First-principles data

| crystal | symmetry | system | method | remark | result | measured |
|---|---|---|---|---|---|---|
| Co1 Ga4 Ir2 | R-3m | - | r2SCAN | - | site moments (Co) 1.28 μB | - |
| Cl8 Li6 V1 | Fm-3m | - | r2SCAN+U | - | bulk modulus 31 GPa | - |
| tetragonal MnGa (001)/cubic ZnS (100) | - | - | r2SCAN+rVV10 | - | shortest distance across 2.30 Å | - |
| Sb2Se3 | C2/m | Se vacancy, site 4i at 0.12 0 0.96 | r2SCAN+rVV10 with HSE06 band edges | further charges may be stable | transition level above valence band (+2/0) 0.47 eV; transition level below conduction band (+2/0) 0.36 eV | - |
| α-Pt2Si (100)/cubic GaSb (100) | - | - | r2SCAN+rVV10 | - | shortest distance across 2.41 Å; interface dipole 1.24 eV | - |
| potassium thioantimonite (K3SbS3) | P2_13 | temperature: 300 | Boltzmann equation in PET-MAD, on a structure that the potential relaxed and DFT didn't | - | share of the lattice thermal conductivity that is tunnelling between modes at 300 K by the Boltzmann equation in a learned potential 44.15 %; share of the heat-carrying phonons' scattering that is by four-phonon collisions at 300 K by the Boltzmann equation in a learned potential 12.7 %; free path beyond which half of the heat is carried at 300 K by the Boltzmann equation in a learned potential 6.5 nm; lattice thermal conductivity along a at 300 K by the Boltzmann equation in a learned potential 0.37 W/(m K); lattice thermal conductivity along b at 300 K by the Boltzmann equation in a learned potential 0.37 W/(m K); lattice thermal conductivity along c at 300 K by the Boltzmann equation in a learned potential 0.37 W/(m K) | - |
| Br6 Na1 Pu1 Rb2 | P2_1/c | - | r2SCAN+rVV10 | - | elastic constant (C11) 20.5 GPa; elastic constant (C12) 16.5 GPa; elastic constant (C13) 13.7 GPa; elastic constant (C22) 30.5 GPa; elastic constant (C23) 12.0 GPa; elastic constant (C33) 34.4 GPa | - |
| LuOBr | R-3m | sheet, 1 layer | HSE06+D3 | - | cleavage energy 0.18 J/m² | - |
| silicon carbide (SiC) | P3m1 | Al-for-C substitution (Al_C), Wyckoff position 1c at (2/3, 1/3, 0.95) | r2SCAN with HSE06 band edges | - | emission width at 300 K (hole capture at charge -1) 0.42 eV | - |
| Ag1 Fe1 Zn2 | R-3m | - | r2SCAN | - | field gradient Vzz (Fe) 1.39 ×10²¹ V/m²; field gradient's asymmetry (Fe) 0.00; field gradient Vzz (Ag) 5.09 ×10²¹ V/m²; field gradient's asymmetry (Ag) 0.00; field gradient Vzz (Zn) -2.97 ×10²¹ V/m²; field gradient's asymmetry (Zn) 0.00 | - |
| Ce1 Pt1 | Pm-3m | - | PET-OMat-S (machine-learned potential) | - | elastic Debye temperature 114.5 K | - |
| Bi1 In1 S3 | Pnma | - | HSE06 | - | computed least direct gap 2.49 eV | Bi1 In1 S3 (Pnma): band gap 1.3 eV (film, 500 nm, optical absorption) |